{"compound": "monolayer PtSe2 on RuAl(110)", "method": "r2SCAN+rVV10 with HSE06 band edges", "remark": "the sheet didn't stay whole; this method failed a lab check: a barrier's change between two contacts, against spectra", "Ec − EF at the interface [eV]": 1.12, "EF − Ev at the interface [eV]": 0.623}
{"compound": "CsMnBr3", "space_group": "P63/mmc", "method": "HSE06", "remark": "not the ground state", "CBM effective mass [m0]": 1.08}
{"compound": "La6O5N", "space_group": "C2/m, no. 12", "method": "r²SCAN", "number of electrons in occupied 5d states per La atom": 1.6, "normalized first moment of the occupied La 5d projected density of states about EF [eV]": -3.19, "number of electrons in occupied 4f states per La atom": 0.2, "normalized first moment of the occupied La 4f projected density of states about EF [eV]": -2.95, "number of electrons in occupied 2p states per O atom": 4.7, "normalized first moment of the occupied O 2p projected density of states about EF [eV]": -5.25}
{"compound": "TaNbNi", "space_group": "Fddd, no. 70", "method": "r²SCAN", "free-carrier plasma frequency [eV]": 2.81, "vF,rms [×10⁵ m/s]": 2.00, "product of electrical resistivity ρ and carrier mean free path λ [×10⁻¹⁶ Ω m²]": 13.9, "smallest principal plasma frequency [eV]": 2.50, "ωp,max [eV]": 2.97, "product of resistivity and electron mean free path along the most favourable axis [×10⁻¹⁶ Ω m²]": 12.1}
{"compound": "Sc2Ge2O7", "space_group": "Fd-3m, no. 227", "method": "a fit to the RPA's screening (on r2SCAN's bands)", "inverse screening length [Å⁻¹]": 1.48}
{"compound": "Sc3ZrN4", "space_group": "Cmmm, no. 65", "method": "r²SCAN", "formation energy [eV atom⁻¹]": -2.2}
{"compound": "A-Nd2O3", "method": "HSE06", "average volume per atom [Å^3/atom]": 15, "experiment": "Nd2O3 (P321): volume = 15.35 Å³/atom (diffraction)"}
{"compound": "2H-WTe2", "system": "uniaxially strained by -0.75% along [11-20]", "method": "r2SCAN+rVV10", "cell length a [angstrom]": 3.542, "cell parameter along the c axis [angstrom]": 14.27, "density ρ [g cm⁻³]": 9.447, "avg. NN distance rNN [angstrom]": 2.723, "shortest bond length from Te to its first coordination sphere [angstrom]": 2.723, "longest Te–neighbour distance in the first coordination sphere [angstrom]": 2.728, "experiment": "unstrained WTe2 (Pmn21): density = 9.43 g/cm³"}
{"compound": "Fe5Zn", "space_group": "Cmmm, no. 65", "method": "GGA-PBEsol", "magnetic moment per atom [μB/atom]": 1.9}
{"compound": "In2Al2N3Sb", "space_group": "Pm, no. 6", "system": "biaxial ε∥ = -1.5%, (100) plane", "method": "PET-OMat-S (machine-learned potential)", "average volume per atom [Å^3/atom]": 17}
{"compound": "YRu2Ga3", "space_group": "P6/mmm, no. 191", "method": "GGA-PBEsol", "lowest ω_opt(Γ) (< 0 if imaginary) [cm-1]": 63.68, "phonon-limited in-plane resistivity ρab at 300 K [μΩ-cm]": 63.29, "c-axis electron-phonon resistivity at 300 K [μΩ-cm]": 39.77, "electron-phonon coupling parameter": 0.746, "average distance an electron travels between collisions at 300 K [nm]": 3.188}
{"compound": "Sc3Y2N5", "space_group": "I4/mmm, no. 139", "method": "r²SCAN", "remark": "doubtful", "CBM effective mass [m0]": 0.23}